Computed values

| Compound | Symmetry | System | Functional | Remark | Result | lab value |
|---|---|---|---|---|---|---|
| SrCa3O4 | Pm-3m | - | RPA@r²SCAN | - | ΔH_f -3.15 eV atom⁻¹ | - |
| M'-type gadolinium orthotantalate | - | - | r2SCAN | - | Weiss temperature θ_W -4.8 K | GdTaO4 (C2/c): Curie-Weiss temperature = -2.77 K (fitted from 50 to 300 K, by magnetic susceptibility, on a polycrystal) |
| hexagonal Mg1 Zr5 | P-62m | - | r2SCAN | - | average Bader volume of Mg 7.0 Å^3; average Bader volume of Zr 26.3 Å^3 | - |
| HfO2 covered by Bi | - | - | r²SCAN with HSE06 band edges | a learned potential made the glass; doubtful | Schottky barrier to the valence band 3.46 eV | - |
| C17H18O5 | C2 | - | r²SCAN+rVV10 | - | avg. Bader charge (C) 0.29 e; avg. Bader charge (H) 0.05 e; avg. Bader charge (O) -1.14 e | - |
| 33R-carborundum | - | -1% biaxial strain parallel to (11-20) | Tersoff (force field) | - | mean atomic volume 9.6 Å^3/atom | unstrained SiC (P3m1): volume = 10.34 Å³/atom (diffraction) |
| monoclinic Cd2 Hg1 Se4 Zn1 | Cm | - | PBEsol | - | mean atomic volume 26.8 Å^3/atom | - |
| monoclinic B1 Ga1 In1 Sb3 | Cc | - | PBEsol | - | direction-averaged hole mass m_h (harmonic mean) 0.091 m_0; G_VRH 36.22 GPa; Hill-averaged Young's modulus 90.54 GPa; ν_VRH 0.250; H_V (empirical estimate) 5.470 GPa | - |
| tetragonal Cu1 Hf1 Pd1 | I4mm | - | LDA | - | calculated energy gap 0.00 eV | - |
| BiMg2ScO6 | R3 | at 600 K | r2SCAN | - | median heat-carrier MFP 37 nm; median heat-carrier speed 3.6 km/s; median lifetime of heat-carrying phonons 7.8 ps | - |
| MAX-phase Zr2InN | - | single gallium impurity atom | r2SCAN | it replaces In; with a chemical potential of -0.57 eV for the replaced atom | heat of solution with respect to the pure elemental solute -0.58 eV | - |
| monoclinic Ba2 O6 Pb1 W1 | C2/m | - | PBEsol | without LO-TO splitting | top zone-centre optical mode 774 1/cm | - |